| formula | symmetry | case | theory | result | measured |
|---|---|---|---|---|---|
| intermetallic Sr2InBi4 | P-4m2, tetragonal | - | r2SCAN+rVV10 | In quadrupolar coupling constant CQ (absolute value) 26.9 MHz; highest In NQR frequency 4.48 MHz | - |
| Hf2SnSe6 (hafnium tin selenide) | P-31m, trigonal | 2D sheet, 3 monolayers | r2SCAN+D3(BJ) | energy of cleavage 0.33 J m⁻² | - |
| intermetallic Ti2Co4CuRh | P4/mmm, tetragonal | SL with (m, n) = (1, 1) | PBEsol | crystal density 8.892 g cm⁻³; average nearest-neighbor distance 2.512 angstrom; lattice parameter a 3.638 angstrom; c-axis lattice parameter 7.025 angstrom; average distance d_avg from Cu to the 12 nearest atoms 2.520 angstrom; average distance d_avg from Rh to the 12 nearest atoms 2.566 angstrom | - |
| CaTiN2 (calcium titanium nitride) | Pmmn, orthorhombic | - | PBEsol | lattice parameter a 3.584 angstrom; lattice constant b 3.904 angstrom; c-axis lattice parameter 7.483 angstrom; crystal density 3.678 g cm⁻³; average nearest-neighbor distance 2.006 angstrom | a = 3.613 Å (293 K, diffraction, on the paper's own axes) |
| intermetallic Pd5AgZn6 | Cmmm, orthorhombic | - | r2SCAN | calculated E_gap 0.00 eV | - |
| monoclinic HfO2 | - | carbon atom occupying an oxygen lattice site paired with an indium atom occupying a hafnium lattice site | HSE06 | metastable (-1/-2) level relative to the valence band maximum 3.15 eV; metastable (-1/-2) level's depth below the conduction band minimum 2.53 eV; metastable (-2/-3) level relative to the valence band maximum 3.25 eV; metastable (-2/-3) level's depth below the conduction band minimum 2.43 eV | - |
| intermetallic Ti5Fe4Ni | P4/mmm, tetragonal | - | r2SCAN | principal component of the electric field gradient at the nickel site -0.61 ×10²¹ V/m²; electric field gradient asymmetry η at the nickel nucleus 0.00; Ni quadrupolar coupling constant CQ (absolute value) 2.39 MHz; highest Ni NQR frequency 1.19 MHz | - |
| intermetallic Mg5Au6 | Immm, orthorhombic | - | r2SCAN | Drude plasma frequency 6.73 eV; root mean square (RMS) electron velocity on the Fermi surface 10.9 ×10⁵ m/s; ρ0 × λ 12.4 ×10⁻¹⁶ Ω m²; minimum unscreened plasma frequency 5.81 eV; ħω_p (max) 7.28 eV; product of bulk resistivity and mean free path (ρ0λ) along the optimal axis 10.7 ×10⁻¹⁶ Ω m² | - |